DFT results

| crystal | space group | system | theory | remark | result | experimental value |
|---|---|---|---|---|---|---|
| Sc4CoGe8 | Pmm2 | - | r2SCAN meta-GGA | - | imaginary part of the interband dielectric function at 3 eV 18; imaginary part of the interband dielectric function at 5 eV 9.9 | - |
| Nb2VS6 | C2/m | - | r2SCAN+rVV10 | - | Drude plasma frequency 1.36 eV; root-mean-square Fermi velocity 1.79 ×10⁵ m/s; resistivity–mean free path product (ρλ) 58.2 ×10⁻¹⁶ Ω m²; lowest free-carrier plasma energy 0.46 eV; largest principal value of ω$_{p}$ 2.10 eV; ρλ product along the best axis 24.6 ×10⁻¹⁶ Ω m² | - |
| AlReGe | #107 | absolute temperature 300 K | r2SCAN meta-GGA | - | κ$_{lat}$ 21 W m-1 K-1; lattice thermal conductivity κ$_{pure}$ of isotopically pure material 21 W m-1 K-1; lattice thermal conductivity κ$_{L}$ for 100 nm grains 13 W m-1 K-1; phonon thermal diffusivity D$_{ph}$ 8.0 mm²/s; constant-volume heat capacity 2.61 MJ/(m³ K); heat-capacity-weighted anharmonic linewidth (% of frequency) 0.58 | - |
| KFeCr$_{2}$O$_{9}$ | #11 | - | r2SCAN+U | - | distance to the convex hull 91 meV per atom; density ρ 2.91 g/cc | - |
| EuCaBr$_{4}$ | #10 | - | r2SCAN+rVV10 | - | total magnetic moment per atom 1.17 μB/atom | - |
| AuPd$_{2}$Mg$_{6}$ | #136 | - | r2SCAN meta-GGA | - | hyperbolic window width 0.00 eV; avg. Im ε$_{inter}$ for λ from 800 to 2500 nm 56 | - |
| Be$_{2}$Ac$_{2}$O$_{5}$ | #15 | (1 1 1) surface plane | r2SCAN meta-GGA | - | γ$_{surf}$ 1.18 J m⁻² | - |
| RhLiRb$_{2}$Cl$_{6}$ | #164 | - | HSE06 hybrid DFT | - | theoretical E$_{g}$^dir 3.36 eV; theoretical E$_{gap}$ with SO coupling 3.31 eV | - |
| scandium dioxide (ScO$_{2}$) | #12 | absolute temperature 600 K | r2SCAN meta-GGA | - | frequency below which phonons contribute 50% of κ$_{L}$ in 100 nm grains 174 cm^-1; frequency below which phonons contribute 90% of κ$_{L}$ in 100 nm grains 348 cm^-1 | - |
| V2Ru5Ir | Cm | - | r2SCAN meta-GGA | - | worst-axis ρ$_{0λ}$ 9.28 ×10⁻¹⁶ Ω m² | - |
| Sn$_{2}$Ni$_{2}$ZrSc | #160 | - | r2SCAN meta-GGA | - | density ρ 7.09 g/cc; signed distance to the hull of all other phases (positive above) 9 meV per atom; cohesive energy of the solid 4.95 eV per atom; Fermi-level density of states 0.59 per eV per atom | - |
| Ga$_{4}$Au$_{3}$RhSr$_{2}$ | #115 | - | r2SCAN meta-GGA | - | real part ε$_{1}$ of the complex permittivity for 633 nm light -12; ε″(633 nm) 16 | - |
| FeAl$_{2}$P$_{3}$O$_{12}$ | #1 | - | r2SCAN+U | - | stiffness matrix element C$_{45}$ 0.2 GPa; stiffness matrix element C$_{46}$ -0.2 GPa; stiffness matrix element C$_{56}$ 0.2 GPa | - |
| ZnMgSi$_{2}$As$_{4}$ | #82 | (1 0 0) surface plane | the study of adsorption in HSE06+D4 (starting from r2SCAN's structures) | - | adsorption energy of oxygen from HSE06 with the D4 dispersion correction -2.09 eV; adsorption energy of sulfur from HSE06 with the D4 dispersion correction -2.22 eV; ΔE_O* − ΔE_S* at the HSE06-D4 level 0.135 eV | - |
| PdCaP$_{2}$O$_{7}$ | #74 | carbon on the oxygen site, lattice site 16j, frac. coords. 0.22 0.14 0.44, grown under conditions where the defect forms most readily | r2SCAN with HSE06 band edges | further charges may be stable | formation energy with the Fermi level at midgap 6.58 eV | - |
| Zn$_{5}$IrLa$_{2}$ | #63 | - | r2SCAN meta-GGA | - | average atomic basin volume of lanthanum from Bader analysis 21.9 Å³; average atomic basin volume of iridium from Bader analysis 28.6 Å³; average atomic basin volume of zinc from Bader analysis 17.5 Å³ | - |
| HgCsI$_{3}$ | #12 | - | r2SCAN+rVV10 | - | distance to the convex hull 8 meV per atom; cohesive energy of the solid 2.11 eV per atom; density ρ 5.26 g/cc; SOC-corrected formation energy -0.927 eV per atom | - |
| AgCuCs$_{4}$As$_{2}$ | #12 | - | r2SCAN+rVV10 | - | Cs-projected ⟨ω$_{ph}$⟩ 57 cm^-1; Cu-projected ⟨ω$_{ph}$⟩ 120 cm^-1; Ag-projected ⟨ω$_{ph}$⟩ 87 cm^-1; As-projected ⟨ω$_{ph}$⟩ 127 cm^-1 | - |
| SnTi$_{4}$SbN$_{2}$ | #187 | - | r2SCAN meta-GGA | - | bulk modulus B$_{0}$ 150 GPa | - |
| Ga$_{2}$Co$_{6}$Y$_{3}$ | #229 | - | r2SCAN meta-GGA | - | g(E$_{F}$) 0.97 per eV per atom | - |
| film of LaGa$_{2}$ on Ge (001) | - | - | r2SCAN meta-GGA | - | specific interface energy γ$_{i}$ 0.18 J m⁻² | - |
| NiSr$_{2}$O$_{3}$Br | #129 | - | GGA-PBEsol | - | elastic stiffness c13 15.84 GPa; elastic stiffness c33 21.96 GPa; elastic stiffness c44 16.10 GPa; max. atomic spin moment m$_{s}$ 0.619 Bohr magnetons; Poisson's ratio (Voigt–Reuss–Hill average) 0.204; isotropic aggregate V$_{P}$ 3.700 km/s | - |
| YPd2SiP | I4mm | - | SevenNet-l3i5 (machine-learned potential) | - | elastic stiffness c44 39.51 GPa; maximum zone-centre vibrational frequency of the computational cell 441.5 cm^-1; Poisson's ratio (Voigt–Reuss–Hill average) 0.372; isotropic aggregate V$_{P}$ 5.133 km/s; v$_{t}$ (polycrystal) 2.319 km/s; Debye temperature derived from elastic moduli 302.7 K | - |
| Ga$_{2}$CoMn | #139 | - | r2SCAN meta-GGA | - | mean atomic volume 13.1 Å^3/atom | Ga2CoMn (Fm-3m): volume 12.47 Å³/atom (diffraction) |
| Mn$_{4}$Be$_{3}$Si$_{3}$O$_{12}$Te | #218 | - | r2SCAN+U | - | distance to the convex hull 0.0 meV per atom; density ρ 3.60 g/cc; SOC-corrected formation energy -2.651 eV per atom | - |
| CdMg$_{3}$O$_{4}$ | #129 | - | HSE06 hybrid DFT | - | mean atomic volume 10.5 Å^3/atom | - |
| apatite-type barium bromophosphate | - | - | r2SCAN meta-GGA | - | mean atomic volume 17.1 Å^3/atom | volume 16.92 Å³/atom (293 K, diffraction) |
| Bi$_{2}$GaLa$_{7}$N$_{2}$ | #139 | - | r2SCAN+rVV10 | - | zz component of the Ga electric-field-gradient tensor in its principal axis system -1.28 ×10²¹ V/m²; EFG asymmetry parameter η at the Ga site 0.00; absolute value of the nuclear quadrupole coupling constant of gallium 5.29 MHz; highest Ga NQR frequency 2.64 MHz; zz component of the Bi electric-field-gradient tensor in its principal axis system -13.0 ×10²¹ V/m²; EFG asymmetry parameter η at the Bi site 0.00 | - |
| Cr3GeC2 | P63/mmc | - | r2SCAN meta-GGA | - | zz component of the Ge electric-field-gradient tensor in its principal axis system -20.6 ×10²¹ V/m²; EFG asymmetry parameter η at the Ge site 0.00; absolute value of the nuclear quadrupole coupling constant of germanium 97.7 MHz; highest Ge NQR frequency 16.3 MHz; zz component of the C electric-field-gradient tensor in its principal axis system 0.45 ×10²¹ V/m²; EFG asymmetry parameter η at the C site 0.00 | - |
| TaW$_{4}$N$_{5}$ | #187 | - | DFT-LDA | - | density of states N(E) averaged over approximately E$_{F}$ ± 0.2 eV 0.414 states/eV per atom | - |
| CuAl | Pmma | - | r2SCAN meta-GGA | - | average Cu Bader charge -1.21 e; average Al Bader charge 1.21 e | - |
| VPdTe$_{5}$ | #63 | - | HSE06 hybrid DFT | - | theoretical band gap E$_{g}$ 0.00 eV | - |